First-principles data

Si1 Ta1 V1 (I4/mmm) / PBEsol / formation energy -0.2 eV per atom
Cr1 Pt3 (Pm$\bar{3}$m), keeping the CrAu$_{3}$ lattice / optB88-vdW+SOC / density of states within about 0.2 eV of the Fermi level 1.544 states/eV per atom / largest spin moment on one atom 3.061 μB / largest orbital moment on one atom, in size 0.191 μB; vs expt.: unstrained Cr1 Pt3 (Pm-3m): ordered moment 2.88 μB (for Cr, polarized neutron diffraction)
Ag2 Ba1 S4 Zr1 (I222) / r²SCAN+rVV10 and r²SCAN / strongest Raman line 354 cm-1 / strongest Raman line percent of area 37 / strongest Raman line efficiency 3300 ×10⁻⁹ per cm per sr / total Raman efficiency 8900 ×10⁻⁹ per cm per sr / mean electronic permittivity 6.52
La7BiS5 (Cmcm) / r²SCAN+rVV10 / electrons outside the atoms per formula unit 0.02
Rb2 S4 Ti1 Zn1 (Fddd) / r²SCAN+rVV10 / bulk modulus 22 GPa
TiFeSn (Pnma) / r²SCAN+SOC / magnetic anisotropy constant 0.81 MJ/m³ / magnetic anisotropy energy 0.25 meV per magnetic atom
Cs4 Se4 Th1 (C2/m) / r²SCAN+rVV10 / mean Bader basin volume (Cs) 37.6 Å³ / mean Bader basin volume (Th) 23.6 Å³ / mean Bader basin volume (Se) 41.7 Å³
AgZn3(CO3)4 (C2) / r2SCAN / hole mass (at 12° from [10−1]) 2.6 m_e / hole mass (along b) 3.6 m_e / hole mass (along [101]) 8.8 m_e
C$_{5}$H$_{6}$ClN$_{3}$ (P2$_{1}$/c) / r²SCAN+rVV10 / nearest neighbours (H–N) 1.02 Å / nearest neighbours (C–H) 1.08 Å / nearest neighbours (C–N) 1.34 Å / nearest neighbours (C–C) 1.37 Å / nearest neighbours (C–Cl) 1.74 Å
Li4UO5 (I4/m) / r2SCAN / rms displacement along one axis at 0 K (Li) 0.091 Å / rms displacement along one axis at 0 K (U) 0.026 Å / rms displacement along one axis at 0 K (O) 0.061 Å
P1 Sr4 (Fdd2) / r²SCAN+rVV10 / bulk modulus 19 GPa
Ba1 Cu1 Ga1 Pd1 (R3m) / PBEsol / lowest optical phonon at the zone centre (negative if imaginary) 48.40 cm⁻¹